Sr3Ta2O8 [R-3m] by DFT-r2SCAN -> density-of-states mass of conduction electrons 0.45 m_e, effective conduction band density of states (300 K) 7.5e+18 cm^-3, energy separation between the two lowest conduction bands 1.00 eV, effective mass of a hole (m*h) 3.1 m_e, m*_DOS,h 11 m_e, effective DOS Nv (T = 300 K) 9.1e+20 cm^-3
ordered InAs₀.₂₅P₀.₇₅ [P4̄3m, no. 215], calculated at 600 K by r²SCAN+rVV10 -> 100 × F_cubic/F_harmonic at classical thermal displacements 25, percentage share of four-phonon interactions in the scattering of heat-conducting phonons 40, 100 × κC/(κP + κC) 1
CrCa₂NaCl₈ [P2/m, no. 10] by r²SCAN+U+rVV10 -> formation energy per atom -2.14 eV/atom
NiAs-type BiRh by DFT-r2SCAN -> wavelength at the reflectance minimum 440 nm, dip reflectivity R_dip 41 %
MgTe2 [Pnnm] by HSEsol -> volume 29.4 Å^3/atom; vs expt.: MgTe2 (Pa-3): volume 28.89 Å³/atom (diffraction)
Co₂Y₃Ge₄ [C2/m, no. 12] by DFT-r2SCAN -> DOS(EF) 0.36 per eV per atom
CdHg₂TeSe₂ [Cmc2₁, no. 36] by r²SCAN+rVV10 -> volume 30.7 Å^3/atom
Ba2(O2)F2 [C2/m] by r²SCAN with spin–orbit coupling -> VB spin splitting 0.00 meV, spin-splitting coefficient αVB 0.00 eV Å, spin-splitting energy ΔE (CB) 0.00 meV, spin-splitting coefficient αCB 0.00 eV Å